First-principles data

Task: estimate the DFT-HSE06 result for KMnO5Y2 [Immm].
Answer: max. abs. magnetic moment per Mn atom (within atomic spheres) 3.19 μ_B

Q: What does DFT-r2SCAN give for Ba3Nb2O9Ti [P-3m1] (at 10 GPa)?
A: The calculated Eg is 0.0 eV.

Task: estimate the DFT-PBEsol result for F6MoSb [P-3] (remark: not the ground state; doubtful: the cells may be in different spin or electronic states, so their differences needn't come from the stated change).
Answer: calculated Eg 0.6 eV

Task: estimate the DFT-r2SCAN result for As3Sc7 [P6_3mc].
Answer: plasma frequency ωp 1.06 eV, RMS Fermi velocity 1.41 ×10⁵ m/s, ρ0 × λ 68.4 ×10⁻¹⁶ Ω m², minimum plasma frequency 0.77 eV, highest plasma frequency ωp in any direction 1.47 eV and ρλ product along the best axis 37.1 ×10⁻¹⁶ Ω m²

Q: What does DFT-r2SCAN give for Hf3Zr2 [Cmcm]?
A: The electronic DOS at the Fermi energy is 0.68 per eV per atom.

Q: What does DFT-PBEsol give for Co4Pt5Zn [P4/mmm]?
A: The density of states N(E) averaged over approximately EF ± 0.2 eV is 1.002 states/eV per atom, the DOS spin polarization near EF is -60.35 %, the max. atomic spin moment ms is 1.851 μ_B, the M_orb for the most magnetic atomic species is 0.087 μ_B, the Hill shear modulus is 111.3 GPa and the E_Hill is 289.2 GPa.

Task: estimate the DFT-PBEsol result for TaW2B4 [Immm].
Answer: rigidity modulus 217 GPa and Young's modulus (Y) 538 GPa

Task: estimate the DFT-r2SCAN result for a Sc2Si2Tc(301) slab [P4/mbm].
Answer: electron work function 3.8 eV

Task: estimate the r2SCAN+rVV10 result for BeGeSb2 [I-42d].
Answer: phonon band center 225 cm^-1, ΘD from the first moment of the phonon DOS 431 K, widest phononic band gap 213 cm^-1, E_ZPE 41.8 meV per atom and gravimetric heat capacity at constant volume (298 K) 0.270 kJ/(kg K)

As measured, MgPt3 (P4/mmm) has a volume of 14.00 Å³/atom (diffraction).
Q: What does DFT-r2SCAN give for MgPt3 [I4/mmm]?
A: The atomic volume is 15 A^3/atom.

Q: What does DFT-r2SCAN give for Mg2Pd3P [R-3m]?
A: The lightness (L*) is 80, the colour parameter a* is 1, the CIELAB b* is 6 and the CIELAB chroma is 7.

Task: estimate the DFT-r2SCAN result for O6Y3Zr [R-3].
Answer: density 5.20 g/cm^3, E_hull (compound itself excluded from the hull) 88 meV per atom and atomization energy per atom 7.18 eV/atom

Q: What does DFT-r2SCAN give for NaSr2Nb3O10 [P4/mmm]?
A: The calculated smallest valence-to-conduction band gap at the same k-point is 2.381 eV.

Task: estimate the DFT-PBEsol result for LuCu4 [I4/m].
Answer: density of states N(E) averaged over approximately EF ± 0.2 eV 0.317 states/eV per atom, Hill shear modulus 32.53 GPa, E_Hill 89.34 GPa, C11 172.8 GPa, C12 91.14 GPa and C13 107.1 GPa

Q: What does DFT-PBEsol give for Al2B2Cu2Ni [Cmmm]?
A: The atomic volume is 11 A^3/atom.

Task: estimate the DFT-PBEsol result for Au2Ga2SSe3 [C2].
Answer: atomic volume 23 A^3/atom

Task: estimate the DFT-r2SCAN result for Ge4Mg4Sr3 [Immm].
Answer: bulk modulus B0 48 GPa

Q: What does r2SCAN+rVV10 give for K2TlCdCl5 [Immm]?
A: The valence-band separation Ev1 − Ev2 is 0.12 eV.

As measured, GaS6Y3 (Cmc21) has a band gap of 2.88 eV (powder, optical absorption edge).
Task: estimate the DD-r2SCANH with spin-orbit coupling result for GaS6Y3 [Cmc2_1].
Answer: calculated Eg 3.5 eV

Q: What does DFT (LDA) give for W2Se3Te [R3m]?
A: The direction-averaged hole mass mh (harmonic mean) is 0.989 mₑ.

Task: estimate the DFT (LDA) result for CdZnSn [P63mc] (on the lattice of MgZnSn).
Answer: density of states N(E) averaged over approximately EF ± 0.2 eV 0.328 states/eV per atom

Q: What does DFT-r2SCAN give for Sr3Mg9Ag2 [Immm]?
A: The occupation n_4d per Ag atom is 9.9 and the mean energy of the filled silver 4d states measured from the Fermi level is -5.01 eV.

Q: What does r2SCAN+rVV10 with HSE06 band edges give for the point defect Bi_Se in Bi3LaSe6 [P2_1/m] (site 2e at 0.57 0.25 0.4) (remark: further charges may be stable)?
A: The zero-phonon line (ZPL) for electron capture at q = 0 is 1.17 eV, the Franck–Condon relaxation energy on electron trapping by the 0 charge state is 0.25 eV, the average phonon energy ⟨ħω⟩ for electron trapping at a defect of charge 0 is 15 meV, the lower bound on the electron–phonon coupling strength (Huang–Rhys S) for electron capture at defect charge 0 is 16.5, the classical electron capture barrier ΔEb (initial charge 0) is 0.85 eV and the luminescence peak if a centre of charge 0 captures an electron radiatively is 0.92 eV.

Task: estimate the DFT-r2SCAN result for Ag3Al4Sr2Zn [P-4m2].
Answer: lightness (L*) 87, colour parameter a* -5, CIELAB b* 9 and CIELAB chroma 11